DFT results

Within r²SCAN+rVV10 and HSE06, orthorhombic BaSrMnSe3 (Pnma) is found to have a high-frequency dielectric constant ε∞ of 5.31, a phonon contribution to the static permittivity of 5.75, a RI of 2.30, a linear birefringence of 0.015, a normal-incidence reflectance below the band gap of 0.156 and a clamped-ion polarisability of 24.0 Å³ per formula unit. Within r2SCAN, orthorhombic Sr2WO5 (Cmcm) (remark: has imaginary modes) is found to have a high-frequency dielectric constant ε∞ of 3.72, a RI of 1.93, a linear birefringence of 0.156, a normal-incidence reflectance below the band gap of 0.100, a clamped-ion polarisability of 15.2 Å³ per formula unit and a highest polar LO phonon frequency of 842 1/cm. Within r²SCANh, Dy2O2S (P-3m1) is found to have a high-frequency dielectric constant ε∞ of 4.60, a min ω_opt(Γ) of 109 1/cm and a maximum zone-center phonon frequency with LO-TO splitting of 569 1/cm. Within HSE06, Cu6NbVSe8 (P-42m) is found to have a high-frequency dielectric constant ε∞ of 6.49, a RI of 2.55, a linear birefringence of 0.001, a normal-incidence reflectance below the band gap of 0.190 and a clamped-ion polarisability of 54.9 Å³ per formula unit. monoclinic Tl2HfSe3 (P2_1/m) was studied in r²SCAN and r²SCAN+rVV10, where its high-frequency dielectric constant ε∞ equals 9.29, its phonon contribution to the static permittivity equals 16.5, its RI equals 3.05, its linear birefringence equals 0.117, its normal-incidence reflectance below the band gap equals 0.256 and its clamped-ion polarisability equals 29.2 Å³ per formula unit. ferrielectric CuInP2S6 was studied in r²SCAN and r²SCAN+rVV10, where its high-frequency dielectric constant ε∞ equals 6.43, its phonon contribution to the static permittivity equals 3.32, its RI equals 2.54, its linear birefringence equals 0.541, its normal-incidence reflectance below the band gap equals 0.189 and its clamped-ion polarisability equals 32.4 Å³ per formula unit. Within HSE06, rhombohedral SrPtF6 (R-3m) is found to have a high-frequency dielectric constant ε∞ of 2.60, a RI of 1.61, a linear birefringence of 0.096, a normal-incidence reflectance below the band gap of 0.055 and a clamped-ion polarisability of 8.83 Å³ per formula unit. When ZnP2 (P41212) is measured, the refractive index is 3.115 (single crystal, at 632.8 nm, along c, 293 K). monoclinic ZnP2 was studied in r2SCAN, where its high-frequency dielectric constant ε∞ equals 9.07, its phonon contribution to the static permittivity equals 1.07, its RI equals 3.01, its linear birefringence equals 0.227, its normal-incidence reflectance below the band gap equals 0.251 and its clamped-ion polarisability equals 10.2 Å³ per formula unit. Within HSE06, Cr2(CN2)3 (R-3c) is found to have a high-frequency dielectric constant ε∞ of 5.59, a RI of 2.37, a linear birefringence of 1.058, a normal-incidence reflectance below the band gap of 0.165 and a clamped-ion polarisability of 17.6 Å³ per formula unit. cubic Pt2Sc2O7 (Fd-3m) was studied in HSE06, where its high-frequency dielectric constant ε∞ equals 5.99, its RI equals 2.45, its linear birefringence equals 0.000, its normal-incidence reflectance below the band gap equals 0.176 and its clamped-ion polarisability equals 17.9 Å³ per formula unit. Within r²SCAN and r²SCAN+rVV10, tetragonal BaYSe2F (P4/mmm) is found to have a high-frequency dielectric constant ε∞ of 5.06, a phonon contribution to the static permittivity of 21.0, a RI of 2.25, a linear birefringence of 0.317, a normal-incidence reflectance below the band gap of 0.148 and a clamped-ion polarisability of 18.4 Å³ per formula unit. monoclinic Ca6Te5 (C2/m) was studied in HSE06, where its high-frequency dielectric constant ε∞ equals 7.88, its RI equals 2.81, its linear birefringence equals 0.039, its normal-incidence reflectance below the band gap equals 0.225 and its clamped-ion polarisability equals 61.7 Å³ per formula unit. Ca2CrNbO6 (P21/c) was studied in HSE06, where its high-frequency dielectric constant ε∞ equals 4.63, its RI equals 2.15, its linear birefringence equals 0.016, its normal-incidence reflectance below the band gap equals 0.134 and its clamped-ion polarisability equals 15.0 Å³ per formula unit. Within r2SCAN, monoclinic K3NaSi4 (P2_1/c) is found to have a high-frequency dielectric constant ε∞ of 5.53, a phonon contribution to the static permittivity of 4.31, a RI of 2.35, a linear birefringence of 0.079, a normal-incidence reflectance below the band gap of 0.163 and a clamped-ion polarisability of 35.3 Å³ per formula unit. pyrochlore Hg2Ni2SF6 was studied in HSE06, where its high-frequency dielectric constant ε∞ equals 3.38, its RI equals 1.84, its linear birefringence equals 0.000, its normal-incidence reflectance below the band gap equals 0.087 and its clamped-ion polarisability equals 16.3 Å³ per formula unit. tetragonal Cu2RuO5 (P4mm) was studied in r²SCAN+rVV10 and HSE06, where its high-frequency dielectric constant ε∞ equals 3.26, its phonon contribution to the static permittivity equals 1.31, its RI equals 1.81, its linear birefringence equals 0.327, its normal-incidence reflectance below the band gap equals 0.082 and its clamped-ion polarisability equals 14.4 Å³ per formula unit.